Computed values

Formula & Space group & System & Method & Remark & Result & observed \\
\hline
V3S4 & No. 176 & - & r2SCAN & - & mean phonon frequency 249 cm-1; Debye temperature ΘD based on the mean phonon frequency ⟨ω⟩ 478 K; maximum phonon gap 28 cm-1; zero-point energy correction 46.4 meV per atom; heat capacity per unit mass at constant volume and 298 K 0.545 J g⁻¹ K⁻¹ & - \\
Ni2LaSbAs & No. 129 & - & r2SCAN & - & Fermi-level DOS including spin-orbit effects 0.37 per eV per atom & - \\
Pt2W & No. 71 & +3% (001) biaxial strain & PET-OMAD-S (machine-learned potential) & without LO-TO splitting & highest optical phonon frequency at Γ 192 cm-1 & - \\
Cu5Ni2 & No. 15 & with the lattice vectors of Pd2Cu5 & PBEsol & - & density of states within about 0.4 eV of the Fermi energy 0.903 states/eV per atom & - \\
NbFe2Pd & P4/mmm & - & r2SCAN & - & ΔHf 0.01 eV per atom & - \\
YGd2N3 & No. 164 & - & r2SCAN & - & electron occupation of the 5d subshell per gadolinium atom 1.4; barycentre of the filled part of the Gd 5d band referenced to the Fermi energy -2.23 eV; electron occupation of the 4f subshell per gadolinium atom 7.0; barycentre of the filled part of the Gd 4f band referenced to the Fermi energy -3.69 eV; electron occupation of the 4d subshell per yttrium atom 1.4; barycentre of the filled part of the Y 4d band referenced to the Fermi energy -2.21 eV & - \\
Cu3AsO4 & No. 215 & - & r2SCAN & - & ε″ (interband, 0.5 eV) 5.2; ε″ (interband, 0.75 eV) 6.6; ε″ (interband, 1 eV) 4.6; ε″ (interband, 1.25 eV) 3.8; ε″ (interband, 1.5 eV) 3.3; ε″ (interband, 2 eV) 2.7 & - \\
Cd2SbBr & No. 122 & - & r2SCAN's bands fitted to HSE06's (with spin-orbit coupling) & - & energy gap Eg of the band structure used, at the HSE06+SOC level 1.13 eV & - \\
Mg2Sc2Y3 & No. 65 & - & r2SCAN & - & mean net atomic charge of Y from Bader analysis 0.72 e; mean net atomic charge of Mg from Bader analysis -0.59 e & - \\
SrLaMgTaO6 & Pc & La vacancy, in the growth that favours it most & r2SCAN with HSE06 band edges & - & defect formation energy at the valence band maximum (q = +3) 2.78 eV; defect formation energy at the valence band maximum (q = +2) 3.03 eV; defect formation energy at the valence band maximum (q = +1) 3.93 eV; defect formation energy at the valence band maximum (q = 0) 5.51 eV; defect formation energy at the valence band maximum (q = -1) 6.53 eV; defect formation energy at the valence band maximum (q = -2) 7.33 eV & - \\
C4H6AgN3O5 & No. 62 & - & r2SCAN+rVV10 & - & second-order elastic constant C44 2.3 GPa; second-order elastic constant C55 8.4 GPa; second-order elastic constant C66 4.1 GPa & - \\
scheelite-type BaWO4 & I41/a & - & r2SCAN & - & thermal pressure coefficient along the a axis at 300 K 1.9 MPa/K; temperature derivative of thermal pressure in the b direction at 300 K 1.9 MPa/K; compressive thermal stress along c per unit temperature rise in a fixed cell at 300 K 2.4 MPa/K & - \\
Sn2Si7C & No. 160 & -1.5% (0001) biaxial strain & r2SCAN & - & lowest optical phonon frequency at Γ (imaginary shown as negative) 51.39 cm-1 & - \\
NaTiS2 & P63/mmc & - & r2SCAN, from the Fermi surface & - & direction-averaged plasma frequency 1.69 eV & - \\
BSi2P & No. 122 & ε_[100] = +2.4%, uniaxial & v2-sregTM & - & calculated E_gap 0.31 eV & - \\
BP & No. 194 & +1.5% (0001) biaxial strain & r2SCAN+rVV10 & - & reciprocal of the direction-averaged inverse hole effective mass 0.380 m₀; E(ε) − E(0) 11.44 meV per atom; average in-plane stress (σxx + σyy)/2 (tensile > 0) 6.846 GPa & - \\
Al7Au3Sc & No. 167 & - & r2SCAN & - & Sc 3d PDOS at EF (states/eV/Sc atom) 0.36; Au 5d PDOS at EF (states/eV/Au atom) 0.034; Al 3p PDOS at EF (states/eV/Al atom) 0.16 & - \\
CrZnAgF6 & No. 163 & - & r2SCAN+U & - & hole effective mass in the ab plane 12 m₀; mh* (∥ c) 4.5 m₀ & - \\
CuRh2Si & No. 225 & - & r2SCAN-L & - & density of states within about 0.4 eV of the Fermi energy 0.450 states/eV per atom & - \\
SnCdAs2 & No. 115 & - & HSE06 & - & calculated Eg (with SOC) 0.00 eV & SnCdAs2 (chalcopyrite, I-42d): band gap 0.26 eV \\
Rh2O3(II)-type Ga2O3 & - & F substitutional on O, Wyckoff position 4c at (0, 0.95, 0.25) & r2SCAN with HSE06 band edges & - & charge-state transition level (+1/0) referenced to the VBM 4.28 eV; charge-state transition level (+1/0) under the CBM 0.01 eV & - \\
AlRe4Ta3(211) slab & No. 139 & - & PBEsol & - & specific surface energy 3.59 J/m² & - \\
MnFeSb & Pnma & - & r2SCAN & - & magnitude of the Fe spin magnetic moment with spin-orbit coupling 2.56 μB; total spin moment M_spin with spin–orbit coupling (SOC) 4.01 μB per formula unit & - \\
Ga9Sr5 & No. 63 & - & r2SCAN & - & DOS at the Fermi level 0.23 per eV per atom & - \\
V2Mg3O8(131) slab & No. 64 & - & r2SCAN & - & specific surface energy 0.96 J/m² & - \\
ordered Cd0.5Zn0.5S & No. 33 & native S interstitial, at the allowed chemical potentials that minimize its formation energy & r2SCAN with HSE06 band edges & - & formation energy with the Fermi level at midgap 1.78 eV & - \\
α-Al8Cr5(11-20) slab & - & Al-terminated, with Cr2Al3 beneath & r2SCAN & - & specific surface energy 1.40 J/m² & - \\
CoGa2F9 & C2/m & - & r2SCAN+U & - & K/G 2.03; longitudinal acoustic velocity 6.97 km s⁻¹; S-wave velocity VS 3.80 km s⁻¹; average sound speed v_avg 4.24 km s⁻¹; Debye temperature 531 K; κL,min 1.4 W m⁻¹ K⁻¹ & - \\
Na3YC3O9 & No. 40 & - & r2SCAN & - & volume 11.8 Å³ per atom & volume 11.75 Å³/atom (293 K, diffraction) \\
Zn2SeTe & R-3m & - & PBEsol & - & lowest optical phonon frequency at Γ (imaginary shown as negative) 31.37 cm-1 & - \\
Ni4BaO8 & No. 166 & - & HSE06 & - & maximum magnitude of the atomic-sphere moment μ(Ni) 1.70 μB & - \\
Pd2TmSi(201) slab & No. 62 & - & r2SCAN & - & vacuum work function 4.01 eV & - \\